Simulation summary

We ran r2SCAN with HSE06 band edges on a nitrogen-site vacancy (VN) in monoclinic barium azide (Ba(N3)2) (P21/m, monoclinic) (2e site (0.78, 0.25, 0.58), in equilibrium with the decomposition products of the host) (remark: From another starting structure this defect rearranged the whole cell, so a lower form exists, its energies are upper limits, and its levels may be wrong) and found that its formation energy for E_F in the middle of the band gap is -0.35 eV.

We ran r2SCAN+rVV10 with HSE06 band edges on single-layer PbI2/Tl(10-10) (remark: this method failed a lab check: a barrier's change between two contacts, against spectra) and found that its Φ_Bp is 2.974 eV.

We ran r2SCAN with spin–orbit coupling on hexagonal KCaBiF6 (P-6, hexagonal) and found that its valence-band spin splitting is 0.00 meV and its conduction-band spin splitting is 180 meV.

We ran r²SCAN on ScCo2Zn (Cmcm) and found that its magnetization M is 0.00 μB/atom.

When chalcopyrite copper gallium telluride is calculated with r2SCAN's harmonic phonons, the fixed-lattice zero-point renormalisation (ZPR) of the bandgap using r2SCAN phonons is -16 meV and the band gap renormalization at 300 K (fixed lattice, r2SCAN phonons) is -48 meV.

We ran HSE06 on VTeF2 (P2/c) and found that its size of the largest magnetic moment inside any vanadium atomic sphere is 2.26 μ_B.

We ran BLYP on trigonal SrVZnF6 (P312, trigonal) and found that its highest spin moment of any atom is 2.718 μ_B.

We ran BEEF-vdW on trigonal BaCdIrZn6 (P3m1, trigonal) and found that its DOS near E_F (about ±0.2 eV) is 0.434 states/eV per atom.

When orthorhombic Ca2IrPdZn (Imm2, orthorhombic) is calculated with PET-OMat-S (machine-learned potential), the enthalpy of formation is -0.57 eV atom⁻¹.

We ran r²SCAN on trigonal SrPt2O6 (P-31m, trigonal) (temp. 600 K) and found that its median group speed of heat-carrying modes in the direction of poorest heat conduction is 1.2 km/s and its median τ_ph (heat carriers, lowest-κ direction) is 7.3 ps.

We ran r²SCAN on orthorhombic ScPt2Ni (Cmmm, orthorhombic) and found that its lattice parameter along the a axis is 5.567 Å, its lattice parameter b is 5.568 Å, its cell length c is 3.807 Å, its density is 13.90 g cm⁻³, its mean nearest-neighbour (NN) spacing is 2.738 Å and its mean nearest-neighbour (NN) distance of scandium for a coordination number of 12 is 2.753 Å.

When Nb4WMn5 (P4/mmm) is calculated with r²SCAN, the interband contribution to ε_2 at 3 eV is 28 and the interband contribution to ε_2 at 5 eV is 19.

When triclinic Fe6OF11 (P1, triclinic) is calculated with r2SCAN+U shifted to the HSE06 gap, the principal refractive index at 589 nm (axis inclined 28° to c) is 1.62, the index of refraction at 41° to the a-axis for a wavelength of 589 nm is 1.64 and the principal refractive index at 589 nm (37° from b) is 1.79.

We ran r²SCAN on monoclinic CoSe5 (P2/m, monoclinic) and found that its real part of the dielectric function at 633 nm is 7.5 and its absorptive part ε_2 of the complex permittivity for 633 nm light is 22.

When orthorhombic La5Pb4 (Pnma, orthorhombic) is calculated with r²SCAN, the electronic DOS at the Fermi energy is 0.37 per eV per atom.

When trigonal Co2Ga3 (P-3m1, trigonal) is calculated with r²SCAN, the CIE 1976 lightness is 68, the colour parameter a* is 2, the colour coordinate b* is 0.00 and the C*_ab is 2.

We ran r2SCAN+U on K3Sr2UO6 (C2/m) and found that its electron density-of-states effective mass is 6.5 m₀, its effective density of states at the conduction band edge at 300 K is 4.2e+20 per cm³, its gap to the next-higher conduction band in the same spin channel is 0.05 eV, its absolute energy difference between the majority- and minority-spin conduction band edges is 0.22 eV, its hole density-of-states effective mass is 22 m₀ and its effective density of states in the valence band at 300 K is 2.7e+21 per cm³.

When orthorhombic Ba2Zn3Al5 (Ibam, orthorhombic) is calculated with r²SCAN, the real part of the dielectric function at 633 nm is -0.99 and the absorptive part ε_2 of the complex permittivity for 633 nm light is 22.

When monoclinic SnSbSe2 (P21/m, monoclinic) is calculated with r2SCAN+rVV10, the 44 component of the elastic stiffness tensor in Voigt notation is 9.3 GPa, the 55 component of the elastic stiffness tensor in Voigt notation is 16.9 GPa, the 66 component of the elastic stiffness tensor in Voigt notation is 21.8 GPa, the 15 component of the elastic stiffness tensor in Voigt notation is -1.3 GPa, the 25 component of the elastic stiffness tensor in Voigt notation is -1.8 GPa and the 35 component of the elastic stiffness tensor in Voigt notation is -1.6 GPa.

When a silicon dopant on a hafnium site (SiHf) in a-Hf33.33O66.67 (site average at E_F = E_v, reservoirs: elemental Si and hcp Hf metal) is calculated with r²SCAN (remark: the same calculation in HSE06 failed its lab check; a learned potential made the glass), the E_f (q = +1) is 3.15 eV, the E_f (q = 0) is 3.45 eV, the E_f (q = -1) is 7.60 eV and the E_f (q = -2) is 11.25 eV.

When zinc blende boron phosphide (F-43m, cubic) (+1.5% shear deformation between [110] and [001]) is calculated with r²SCAN, the lowest optical phonon frequency at Γ (imaginary shown as negative) is 809.4 1/cm.

We ran HSE06 with spin–orbit coupling on p-type conduction in triclinic MgGaAlTe3Se (P1, triclinic) and found that its Seebeck coefficient (1e+18 cm⁻³ doping, 600 K) is 630 μV K⁻¹, its Seebeck coefficient (1e+19 cm⁻³ doping, 600 K) is 434 μV K⁻¹, its Seebeck coefficient (1e+20 cm⁻³ doping, 600 K) is 253 μV K⁻¹ and its Seebeck coefficient (1e+21 cm⁻³ doping, 600 K) is 112 μV K⁻¹.

We ran r²SCAN on trigonal Au4Ga3Sb3 (P3m1, trigonal) and found that its bulk modulus B is 85 GPa.

As measured, PdS (P42/m) has a volume of 17.08 Å³/atom (diffraction). We ran r²SCAN on vysotskite (PdS) (P42/m) and found that its average volume per atom is 17.4 Å³ per atom.